At the r²SCAN+rVV10 level, CaZnBi (space group C2/m) shows a real part of the dielectric function at 633 nm of 17 and an ε2 at 633 nm of 18.
At the SCAN level, cubic MgZn₃S₄ (space group P4̄3m, No. 215) (-1.5% biaxial strain parallel to (001)) shows a volume of 19.9 Å³/atom.
At the DFT-r2SCAN level, orthorhombic CrCoSi (space group Pnma, No. 62) shows a G-modulus of 125 GPa, a Young's modulus of elasticity of 301 GPa, a Poisson's ratio (μ) of 0.20, a crystallographic density Dx of 6.43 g/cm³, a B of 167 GPa and an A^U of 0.22.
According to HSE06+SOC, electrons in the conduction band of monoclinic Ba₂ZrTaS₆ (space group P2₁/c, No. 14) has a Seebeck coefficient α for a doping density of 1e+18/cm³ at 600 K of -18 μV/K, a Seebeck coefficient α for a doping density of 1e+19/cm³ at 600 K of -18 μV/K, a Seebeck coefficient α for a doping density of 1e+20/cm³ at 600 K of -18 μV/K and a Seebeck coefficient α for a doping density of 1e+21/cm³ at 600 K of -14 μV/K.
At the DFT-HSE06 level, tetragonal Ca₃Hf₂S₇ (space group I4/mmm, No. 139) shows a theoretical band-gap energy of 1.03 eV.
According to DFT-r2SCAN, an inverse trirutile WV₂O₆(001) slab (thickness t = 8.6 Å) has a density of states N(E) averaged over approximately EF ± 0.2 eV of 0.339 states/eV per atom, a spin polarization near the Fermi level of 100 % and a maximum atom-resolved spin moment of 1.730 μB.
According to r²SCAN+rVV10, a P6̄m2 ZrTe(101̄1)/Fm3̄m TiC(100) junction, lattice match 2 has a minimum interfacial distance of 2.25 angstrom.
According to r²SCAN+rVV10, monoclinic Rb₃CeAc₂Se₆ (space group C2/m, No. 12) has a Ce spin moment magnitude (with SOC) of 1.01 μB and a total spin moment (SOC included) of 0.99 μB per formula unit.
According to r²SCAN+U, triclinic SrCr₂(P₂O₇)₂ (space group P1̄, No. 2) has a bulk modulus B of 84 GPa.
According to DFT-r2SCAN, ScRu4ZnGa2 (space group P4/mmm) has a width of the hyperbolic region of 0.00 eV and a mean ε2 over 800–2500 nm (interband only, no Drude term) of 34.
According to revPBE, L12 Cu₃Au has a bulk modulus B of 129 GPa. In the lab, Cu3Au (Pm-3m) shows a bulk modulus of 152 GPa.
According to r²SCAN+D3(BJ)-ATM, an ultrathin sheet of triclinic CuV₂F₁₂ (space group P1̄, No. 2) (1-layer) (remark: doubtful: it includes the strain energy of another functional's geometry) has an E_f of -2.70 eV atom⁻¹.
According to DFT-r2SCAN, tetragonal CoNi₂Rh (space group I4/mmm, No. 139) has a reflectivity (450 nm) of 69 %, a reflectivity (550 nm) of 67 %, a reflectivity (633 nm) of 68 % and a reflectivity (650 nm) of 67 %.
At the DFT-r2SCAN level, Ti3NbPd12 (space group P4/mmm) shows a Ti 3d partial density of states at the Fermi level per eV per Ti atom of 1.57, a Nb 4d partial density of states at the Fermi level per eV per Nb atom of 2.10 and a Pd 4d partial density of states at the Fermi level per eV per Pd atom of 0.15.
At the r²SCAN shifted to the HSE06 gap+SOC level, hexagonal Ag₂Bi₂Al₂S₃Cl₈ (space group P6̄2c, No. 190) shows a theoretical optical absorption onset relative to Eg of 0.05 eV, a threshold energy for direct absorption of 10 per micrometer of 2.81 eV, an α_direct at λ = 589 nm of 1.1 per μm and an ideal solar cell efficiency η (thickness L = 0.5 μm, direct absorption) of 19.9 %.
At the r²SCAN+D3(BJ) level, triclinic C₂₆H₁₇F₂NO₄ (space group P1̄, No. 2) (P = 2 GPa) shows a volume of 8.7 Å³/atom. Measurements on C26H17F2NO4 (P-1) at ambient pressure find a volume of 10.11 Å³/atom (173 K, diffraction).
At the r²SCAN+rVV10 level, K2Hg3Ge2S8 (space group C2) shows a vibrational Helmholtz energy A_vib at 50 K of 32 meV atom⁻¹, a vibrational Helmholtz energy A_vib at 100 K of 27 meV atom⁻¹, a vibrational Helmholtz energy A_vib at 200 K of 4 meV atom⁻¹, a vibrational Helmholtz energy A_vib at 298 K of -29 meV atom⁻¹, a vibrational Helmholtz energy A_vib at 600 K of -172 meV atom⁻¹ and a vibrational Helmholtz energy A_vib at 1000 K of -421 meV atom⁻¹.
According to GW (G0W0@r²SCAN), tetragonal Cu₂RuO₅ (space group P4mm, No. 99) has a Z_VBM of 0.65 and a quasiparticle weight at the conduction band minimum of 0.63.
According to r²SCAN shifted to the HSE06 gap, orthorhombic ZnP (space group Pbca, No. 61) has a theoretical optical absorption onset relative to Eg of 0.42 eV, a threshold energy for direct absorption of 10 per micrometer of 2.46 eV, an α_direct at λ = 589 nm of 3.7 per μm and an ideal solar cell efficiency η (thickness L = 0.5 μm, direct absorption) of 18.5 %.
At the r²SCAN+rVV10 with HSE06 band edges level, the point defect Li_{Zn} in orthorhombic CdZn₄Te₄S (space group Imm2, No. 44) (crystallographic site 4d, (x, y, z) = (0, 0.41, 0.05)) shows a (0/1−) charge transition level above the VBM of 0.05 eV and a (0/1−) charge transition level below the CBM of 1.97 eV.
At the PET-OMAD-S (machine-learned potential) level, cubic Ca₂PtAu (space group Fm3̄m, No. 225) shows a volume of 21.4 Å³/atom.
According to DFT-r2SCAN, rhombohedral Mg₃Cu₈Zn (space group R3m, No. 160) has a Cu 3d partial density of states at the Fermi level per eV per Cu atom of 0.099 and a Zn 3d partial density of states at the Fermi level per eV per Zn atom of 0.005.
At the r²SCAN+rVV10 level, PbYGaCl6 (space group P42nm) shows a theoretical smallest same-k valence-to-conduction gap with SOC of 2.93 eV.
At the r²SCAN+rVV10 with HSE06 band edges level, the point defect Li_{Zn} in monoclinic ZnSnSbAs (space group Cc, No. 9) shows a (0/1−) charge transition level above the VBM of 0.01 eV and a (0/1−) charge transition level below the CBM of 0.50 eV.